Computed values

Crystal, Symmetry, Case, Method, Remark, Result, measured
a-Ta0.7Si0.3O1.71N0.43 in contact with 4H-SiC, -, -, dielectric-dependent PBE0, a learned potential made the glass, theoretical band gap of the dielectric 4.882 eV, -
GeSe, Pmn21, -, r2SCAN+rVV10, -, lowest Γ-point phonon frequency excluding acoustic modes (imaginary reported as negative) 62.30 cm⁻¹, -
Si28.6Sr4.3Ca2.9O64.3 glass, -, -, r2SCAN+rVV10, a learned potential made the glass; this method failed its lab check; its conductivities tend to be low, diffuson thermal conductivity (Allen-Feldman) at 300 K 0.783 W/(m K); thermal diffusivity κ/(ρc) at 300 K 0.436 mm²/s, -
"germanium-silicon-selenium glass (14 at.% Ge, 18 at.% Si and 68 at.% Se)", -, -, a learned potential, -, density (d) 3.388 g/cm^3; atomic density (N) 29.603 atoms/nm³; mean coordination number ⟨r⟩ 2.636, -
As, No. 166, -, r2SCAN+rVV10, -, V/N 23.8 A^3/atom, As (Cmce): volume = 22.13 Å³/atom (diffraction)
Cl2 O1 Tc1, No. 12, -, r2SCAN+rVV10, -, DOS at the Fermi level 0.39 per eV per atom, -
Hf1 Mo1 Ta2, No. 123, -, r2SCAN meta-GGA, -, "Drude plasma energy ħΩ_p 6.05 eV; rms electron group velocity at EF 4.65 ×10⁵ m/s; λ × ρ0 6.65 ×10⁻¹⁶ Ω m²; ωp,min 4.88 eV; max. plasma freq. 6.56 eV; product of bulk resistivity and mean free path (ρ0λ) along the optimal axis 5.57 ×10⁻¹⁶ Ω m²", -
F5 Sr1 Y1, No. 15, Hf_Y defect, r2SCAN with HSE06 band edges, -, number of singly occupied orbitals in the +1 charge state 0.00; number of singly occupied orbitals in the 0 charge state 1; number of singly occupied orbitals in the -1 charge state 0.00, -
CaNiAl3, Pnma, -, r2SCAN meta-GGA, -, elastic tensor component C11 147 GPa; elastic tensor component C12 39.4 GPa; elastic tensor component C13 43.0 GPa; elastic tensor component C22 149 GPa; elastic tensor component C23 60.0 GPa; elastic tensor component C33 145 GPa, -
orthorhombic YFeO3, No. 62, -, DFT-LDA, -, total magnetic moment per atom 0.20 μ_B/atom, -
Na2 O3 Sn1, No. 15, free carriers (electrons), HSE06 with spin–orbit coupling, -, thermoelectric power (TEP) at 900 K with doping of 1e+18 per cubic centimetre -502 μV/K; thermoelectric power (TEP) at 900 K with doping of 1e+19 per cubic centimetre -306 μV/K; thermoelectric power (TEP) at 900 K with doping of 1e+20 per cubic centimetre -131 μV/K, -
Bi1 Cu1 Pd1 Se3, No. 19, Cu_Pd defect, r2SCAN with HSE06 band edges, further charges may be stable, (0/−) defect level above the top of the valence band 0.90 eV; (0/−) defect level below the bottom of the conduction band 0.10 eV, -
La1 Se4 Sr3, No. 65, -, r2SCAN+rVV10, -, compression modulus 53 GPa, -
YSe2, P21/c, "(001) surface, ending in YSe2 over YSe2, from the bulk band edges", r2SCAN meta-GGA, -, surface ionization energy 4.67 eV, -
Si1 Te2 Y3, No. 71, -, r2SCAN+rVV10, "metallic, and in good metals electrons carry most of the heat", "electronic thermal conductivity at 300 K from the Wiedemann–Franz law (r2SCAN) 29 W/(m K); ratio of bulk to shear moduli (K/G) 1.59; longitudinal elastic wave velocity (vl) 4.75 km/s; shear wave velocity 2.78 km/s; average sound speed v_avg 3.08 km/s; ΘD 303 K; κph,min 0.63 W/(m K)", -
F8 K1 Tl2, No. 12, -, r2SCAN meta-GGA, -, average QTAIM atomic volume of K 18.7 Å³; average QTAIM atomic volume of Tl 13.7 Å³; average QTAIM atomic volume of F 13.5 Å³, -